DFT results

formula, space group, system, theory, remark, result, experimental value
BiPt/a-Al2O3 interface, -, -, r²SCAN, a learned potential made the glass, separated-electrode WF 3.866 eV; work of adhesion Wad for rigid separation 0.153 J/m2, -
Sc3Bi2Se, "C2/m, #12", -, r2SCAN+rVV10, -, stiffness matrix element C11 124 GPa; stiffness matrix element C12 37.8 GPa; stiffness matrix element C13 52.0 GPa; stiffness matrix element C22 124 GPa; stiffness matrix element C23 51.4 GPa; stiffness matrix element C33 113 GPa, -
InGa2As3, "Cc, #9", As on the In site (As_In), r2SCAN+rVV10 with HSE06 band edges, -, number of singly occupied orbitals in the +2 charge state 0.00; number of singly occupied orbitals in the +1 charge state 1; number of singly occupied orbitals in the 0 charge state 0.00, -
MnNiAl2, "P4/mmm, #123", -, r²SCAN, -, degree of elongation of the equilibrium particle shape 1; flatness of the Wulff construction 1; ⟨γ⟩_Wulff 1.70 J/m2; energy of formation for a particle 5 nanometres in size -0.314 eV atom⁻¹; Wulff shape sphericity Ψ 0.92, -
Na3Ca2BiO6, Fddd, "(001) surface, ending in Na over CaO2", r²SCAN, -, ESS − EV (filled surface states) 0.27 eV; average surface stress (fxx + fyy)/2 (positive in tension) 0.3 N/m, -
Ru3CuCo3, "R3m, #160", -, PET-OMat-S (machine-learned potential), -, E_f 0.2 eV atom⁻¹, -
La2Zn2Ga, Cmmm, -, r²SCAN, -, L* 81; color coordinate a* 1; b* -1; chroma C* 1, -
KTlInF7, Amm2, -, B1WC, -, computed band gap 4.3 eV, -
BiNbO4, "C2/c, #15", -, r²SCAN, -, minimum niobium–oxygen bond distance d_min 1.96 Å; minimum bismuth–oxygen bond distance d_min 2.13 Å, -
amorphous Ta80Y14Zr6 oxide, -, -, r2SCAN+rVV10, a learned potential made the glass, ρ 7.14 g/cm³, -
Mg2CdZnS4, "I-42m, #121", temperature: 300 K, r²SCAN, -, frequency at which the normalised accumulated lattice thermal conductivity for 100 nm crystallites reaches 50% 65 cm⁻¹; frequency at which the normalised accumulated lattice thermal conductivity for 100 nm crystallites reaches 90% 164 cm⁻¹, -
KO3Cl phase II, -, -, HSE, doubtful: it relaxed to a cell whose proportions differ from the given one's by over 8%, computed band gap 7.2 eV, KO3Cl (P21/m): band gap = 8.0 eV (reflection and photoemission yield spectra)
CaPdGe3, "Pm-3n, #223", -, GGA-PBEsol, -, V/N 19 Å^3/atom, -
Y2SiSe, "R-3m, #166", "(10-10) surface plane, 4.7 Å thick film", PET-OMat-S (machine-learned potential), -, surface formation energy 1.0 J/m2, -
PbCd7S8, "Amm2, #38", "neutral Cd vacancy (V_Cd) (site 2 of 4), 32-atom host supercell", r²SCAN, -, computed widest band gap in the vicinity of the Fermi level 1.108 eV; computed occupied-unoccupied gap 0.000 eV, -
CuScS2, "P3m1, #156", -, r²SCAN, -, V/N 18 Å^3/atom, volume = 18.40 Å³/atom (diffraction)